Calculated properties

| Compound | Space group | System | experiment | Method | Remark | Result |
|---|---|---|---|---|---|---|
| BaGa2SiS6(010) surface | P1 | terminated by S over Ga, from the bulk band edges | - | HSE06 | - | surface electron affinity 3.87 eV |
| Ca4PdGa | C2/c | - | - | r2SCAN | - | nearest neighbours (Ca–Pd) 2.97 Å; nearest neighbours (Ca–Ga) 3.10 Å |
| Ti3Ga | Pm-3n | - | Ti3Ga (P63/mmc): volume 16.54 Å³/atom (diffraction) | PBEsol | - | volume 15.6 Å³/atom |
| Mg4Zn2Ga5 | P2/m | - | - | r2SCAN | - | reflectance (450 nm) 80 %; reflectance (550 nm) 86 %; reflectance (633 nm) 86 %; reflectance (650 nm) 86 % |
| Hg3CdSe4 | Pmn21 | Be_{i} defect | - | a hydrogen-like model (on r2SCAN's band mass) | a hydrogen-like estimate | defect's donor level, below the conduction-band bottom 0.00 eV |
| K2Mg2TeO6 | C2/m | - | - | r2SCAN | - | net moment 0.00 μB/atom |
| TiFe4Sn | F-43m | - | - | r2SCAN | - | log moment slope with log volume 1.03; hydrostatic bulk modulus 137 GPa |
| ScTi2B2N2 | P63/mmc | - | - | r2SCAN | - | volume 9.6 Å³/atom |
| Cs2InVBr6 | Fm-3m | - | - | HSE06 | - | calculated least direct gap 1.37 eV |
| rock-salt KCl | Fm-3m | - | zone-centre TO phonon 142 cm⁻¹ (infrared reflectivity oscillator fit) | HSEsol | - | TO phonon at Γ 141 cm⁻¹ |
| TaRu7 | P-6m2 | - | - | r2SCAN | - | permittivity at 633 nm (ε1) -10; permittivity at 633 nm (ε2) 46 |
| RbSbF6 | R-3 | - | - | PBEsol | - | volume 23.7 Å³/atom |
| L12 Zr3Al | - | - | density 5.971 g/cm³ (X-ray density) | r2SCAN | - | density 5.95 g/cm³; energy above competing phases -11 meV/atom; cohesive energy 5.48 eV/atom; states at Fermi level 0.68 per eV per atom |
| Fr2SnO3 | Cmcm | - | - | r2SCAN | - | volume 22.6 Å³/atom |
| TiSnTeS3 | - | two-dimensional structure | - | r2SCAN | - | density of states within about 0.2 eV of the Fermi level 0.182 states/eV per atom |
| Ti6Nb2Al | C2/m | - | - | r2SCAN | - | mean Bader charge (Ti) 0.50 e; mean Bader charge (Nb) -1.12 e; mean Bader charge (Al) -0.76 e |
| Mg2Pd2Au | Cmc21 | - | - | r2SCAN | - | calculated band gap 0.00 eV |
| Tb2SiCl2 | P-3m1 | Fe on Tb's site, in the growth that favours it most | - | r2SCAN+rVV10 with HSE06 band edges | - | formation energy with Fermi level in mid gap 3.25 eV |
| cubic Mg3P2 (100)/emplectite BiCuS2 (001) stack | - | - | - | r2SCAN+rVV10 with HSE06 band edges | - | valence offset (film less substrate) -0.102 eV; conduction offset (film less substrate) 0.928 eV |
| K2Cu3Ge5O14 | P-1 | In substituting for Ge (site 3 of 3), 1 in 5 | - | HSEsol | - | calculated gap between filled and empty levels 0.912 eV; net spin moment of the cell 2 μB; largest spin moment on one atom 0.722 μB |
| Sr2Pt5Si4 | Fmmm | - | - | r2SCAN | - | resistivity times mean free path along worst axis 26.7 ×10⁻¹⁶ Ω m² |
| Ag2HgSiSe2S2 | Fmm2 | positive charge carriers (holes) | - | HSE06 with spin–orbit coupling | - | highest power factor over relaxation time (300 K) 8.5 ×10¹⁰ W/(m K² s); highest power factor over relaxation time (600 K) 22 ×10¹⁰ W/(m K² s); highest power factor over relaxation time (900 K) 36 ×10¹⁰ W/(m K² s) |
| Rb2OsBr4Cl2 | C2/m | - | - | r2SCAN+rVV10 | - | quadrupole coupling size (Br) 296 MHz; highest NQR line (Br) 150 MHz; field gradient Vzz (Cl) 15.7 ×10²¹ V/m²; field gradient's asymmetry (Cl) 0.09; quadrupole coupling size (Cl) 31.0 MHz; highest NQR line (Cl) 15.5 MHz |
| CdBeS2 | P-4m2 | absolute temperature 300 K | - | r2SCAN | - | cubic forces at classical thermal displacements percent of harmonic 18; four phonon percent of heat carrying phonons scattering 9; tunnelling percent of conductivity 1 |
| FeB-type ZrGe | - | Ge_{i} migration, path: the easiest | - | r2SCAN on a learned potential's paths | - | migration barrier 0.48 eV |
| Ge3Sn2S5Se5 | P3m1 | - | - | rVV10 | - | calculated band gap 0.00 eV |
| Hf4MoGa | P4/mcc | - | - | PBEsol | without LO-TO splitting | top optical phonon 236 cm-1 |
| hexagonal Sc5Si3 (10-10) deposited on orthorhombic SrSnO3 (001) | - | - | - | r2SCAN+rVV10 with HSE06 band edges | this method failed a lab check: a barrier's change between two metals on one substrate | electron barrier -0.493 eV; hole barrier 4.07 eV |
| cubic TaN (100) with a cubic VN (100) overlayer | - | - | - | r2SCAN+rVV10 | - | work of separation 1.85 J/m²; shortest distance across 2.02 Å; contact potential 0.769 eV |
| Sr2Si | P63/mmc | - | - | r2SCAN | - | resistivity times mean free path along worst axis 380 ×10⁻¹⁶ Ω m² |
| Pb2ZrTiO6 | Cm | - | PbZr0.5Ti0.5O3 (alloy): shear modulus 30 GPa (ceramic, sample possibly porous) | HISS | - | calculated smallest direct gap 4.438 eV; hole mass (harmonic mean over directions) 0.553 m_e; shear modulus (Hill average) 46.68 GPa; Young's modulus (Hill average) 124.3 GPa; Poisson's ratio (Hill average) 0.332; longitudinal speed of sound in a polycrystal 4.832 km/s |
| ScOF | Pmmn | - | - | r2SCAN+rVV10 | - | electron density of states mass 4.2 m_e; effective density of conduction states at 300 K 2.1e+20 per cm³; distance to the next conduction band 0.00 eV; hole mass 1.7 m_e; hole density of states mass 3.6 m_e; effective density of valence states at 300 K 1.7e+20 per cm³ |